1. β-sodium disulphide [P63/mmc]: r2SCAN formation energy -1.01 eV per atom [experiment: formation enthalpy = -398 kJ/mol (powder, 298.15 K, experimental value quoted from the National Bureau of Standards tables)]
2. La4FeCo2NiSi4 [P-42m], double counting: fixed, kelvin: 600: PBEsol+DMFT at 600 K with a fixed double counting share of the density of states projected onto magnetic ions at the poorer gap edge in dynamical mean-field theory (0 if there is no gap or a wide band sets it) 0.00 %
3. CaAu5Ge2 [Immm]: r2SCAN EFG tensor eigenvalue V_zz for Ca 1.55 ×10²¹ V/m², Ca-site field-gradient asymmetry parameter 0.13, modulus of the calcium nuclear quadrupole coupling e²Qq/h 1.53 MHz, frequency of the uppermost Ca NQR line 0.327 MHz, EFG tensor eigenvalue V_zz for Ge 7.87 ×10²¹ V/m², Ge-site field-gradient asymmetry parameter 0.28
4. B1 cerium(III) nitride: r2SCAN crystallographic density D_x 7.81 g/cm^3, ΔE vs. competing phases -163 meV per atom, cohesion energy 6.08 eV per atom, total density of states (TDOS) at E_F 0.88 per eV per atom [experiment: density = 8.09 g/cm³ (cubic, theoretical), cohesive energy = 293 kcal/mol, or 6.35 eV per atom (six-coordinate structure)]
5. BePd on a Ga2AsSb(001) substrate: r²SCAN with HSE06 band edges (remark: this method failed its lab check) n-type Schottky barrier height 0.14 eV, p-type Schottky barrier height 0.28 eV
6. La2PdPt4Al3 [P-4m2]: r2SCAN absorption cross section per particle volume (C_abs/V) for a small sphere immersed in water, 400 to 700 nm 19 μm²/μm³, absorption cross section per particle volume (C_abs/V) for a small sphere immersed in water, 700 to 1350 nm 5.5 μm²/μm³
7. Co3Pt [Pmmm]: r2SCAN Re ε_r at 633 nm wavelength -10, Im(ε) at 633 nm 24
8. ScMg6Zn6 [Immm]: r2SCAN G-modulus 45.2 GPa, elastic modulus (E) 109 GPa, Poisson ratio 0.21, crystallographic density D_x 4.18 g/cm^3, bulk modulus (K) 62.6 GPa, universal anisotropy factor A_U 0.10
9. RbPbPS4 [P212121]: r2SCAN formation energy -0.83 eV per atom
10. C14H11CrNO2 [P-1]: r²SCAN+rVV10 atomic volume 9.5 Å³ per atom
11. KEuAg2Te4 [P4mm]: r²SCAN+rVV10 EFG tensor eigenvalue V_zz for Eu 2.55 ×10²¹ V/m², Eu-site field-gradient asymmetry parameter 0.00, modulus of the europium nuclear quadrupole coupling e²Qq/h 55.7 MHz, frequency of the uppermost Eu NQR line 16.7 MHz
12. AgCoMnCl6 [P-31c]: r²SCAN+U modulus of the chlorine nuclear quadrupole coupling e²Qq/h 25.4 MHz, frequency of the uppermost Cl NQR line 13.6 MHz
13. Mg3Ta2O8 [Cmce]: r2SCAN static k value 7.8
14. MgAl2SnO6 [P-3m1]: r²SCAN+D3(BJ) median photon energy hν for optical transitions 10.77 eV
15. Eu2VO4 [C2/m]: r²SCAN+U μ_0M_s 1.93 T, spin polarization at E_F 100 %
16. LaY2Mg3Ir3 [Amm2]: r2SCAN EFG tensor eigenvalue V_zz for La -1.43 ×10²¹ V/m², modulus of the lanthanum nuclear quadrupole coupling e²Qq/h 7.15 MHz, frequency of the uppermost La NQR line 1.43 MHz, EFG tensor eigenvalue V_zz for Y -2.53 ×10²¹ V/m², Y-site field-gradient asymmetry parameter 0.94